Experimental results

Hg (I4/mmm, 2 atoms per cell, 77 K, X-ray diffraction) was studied experimentally, and its cell volume equals 45.09 Å³. As measured, NbIr3 (Pm-3m, Z = 1, diffraction) is found to have a cell volume of 58.86 Å³. Cu2CdSiTe4 (stannite, I-42m, Z = 2, 300 K) was studied experimentally, and its cell volume equals 440.9 Å³. As measured, LiMgP (F-43m, 12 atoms per cell, experimental value quoted from Pearson's Handbook) is found to have a cell volume of 218.3 Å³. As measured, Co2GeO4 (Fd-3m, 56 atoms per cell, powder X-ray diffraction) is found to have a cell volume of 578 Å³. As measured, ThS (Fm-3m, 8 atoms per cell, diffraction) is found to have a cell volume of 183.4 Å³. As measured, CsCl (cP2, Pm-3m, 2 atoms per cell) is found to have a cell volume of 70.44 Å³. Cu2Sb (γ (C38), P4/nmm, 6 atoms per cell) was studied experimentally, and its cell volume equals 95.67 Å³. As measured, Mg3Fe2Si3O12 (Ia-3d, Z = 8, diffraction) is found to have a cell volume of 1598 Å³. As measured, UAsTe (UGeTe type, I4/mmm, 12 atoms per cell) is found to have a cell volume of 296.9 Å³. La4Ge3S12 (rhombohedral, R3c, hexagonal axes, Z = 6, single crystal, 200 K) was studied experimentally, and its cell volume equals 2639 Å³. BaNaP (P-62m, 9 atoms per cell, diffraction) was studied experimentally, and its cell volume equals 255.3 Å³. As measured, Al2SnCl6O (P21/c, Z = 4, diffraction) is found to have a cell volume of 1089 Å³. As measured, NaBr (cubic, Fm-3m, Z = 4, single crystal) is found to have a cell volume of 211.7 Å³. FeS2 (Pa-3, 12 atoms per cell, single crystal, single-crystal X-ray diffraction) was studied experimentally, and its cell volume equals 159.1 Å³. As measured, TbH2 (β (fluorite), Fm-3m, 12 atoms per cell, 300 K) is found to have a cell volume of 144.6 Å³. As measured, H6C5O3 (P21/c, 56 atoms per cell, 100 K, diffraction) is found to have a cell volume of 530.1 Å³. Rb3Au7 (Cmmm, Z = 2, diffraction) was studied experimentally, and its cell volume equals 537.2 Å³. Au3Sm3Sb4 (Au3Y3Sb4 type, I-43d, 40 atoms per cell) was studied experimentally, and its cell volume equals 972.9 Å³. ReP2H18C6Cl4 (P21/c, 62 atoms per cell, 213 K, diffraction) was studied experimentally, and its cell volume equals 734.1 Å³. As measured, ErNi2B2C (I4/mmm, 12 atoms per cell, 295 K, neutron diffraction) is found to have a cell volume of 129.5 Å³. U3Bi4 (Th3P4 type, I-43d, Z = 4) was studied experimentally, and its cell volume equals 817.4 Å³. NbNi2Sn (Fm-3m, Z = 4, diffraction) was studied experimentally, and its cell volume equals 233.3 Å³. LaOBr (PbFCl type, P4/nmm, 6 atoms per cell) was studied experimentally, and its cell volume equals 126.4 Å³. ErSi2Ni (Cmcm, 16 atoms per cell, 295 K, diffraction) was studied experimentally, and its cell volume equals 255.8 Å³. As measured, PrSiRu (P4/nmm, 6 atoms per cell, diffraction) is found to have a cell volume of 120.9 Å³. As measured, Eu(FeSb3)4 (Im-3, 34 atoms per cell, polycrystal, powder X-ray diffraction) is found to have a cell volume of 771.1 Å³. CsAu (Pm-3m, Z = 1, single crystal, single-crystal structure refinement) was studied experimentally, and its cell volume equals 77.2 Å³. Sb2CS3NF11 (P-1, Z = 2, 123 K, diffraction) was studied experimentally, and its cell volume equals 613.5 Å³. As measured, SbSI (Pnma, Z = 4, diffraction) is found to have a cell volume of 353.9 Å³. Na2ZnSi2O6 (Fdd2, Z = 8, diffraction) was studied experimentally, and its cell volume equals 1133 Å³. MnNi2Sn (Fm-3m, 16 atoms per cell, diffraction) was studied experimentally, and its cell volume equals 222.5 Å³.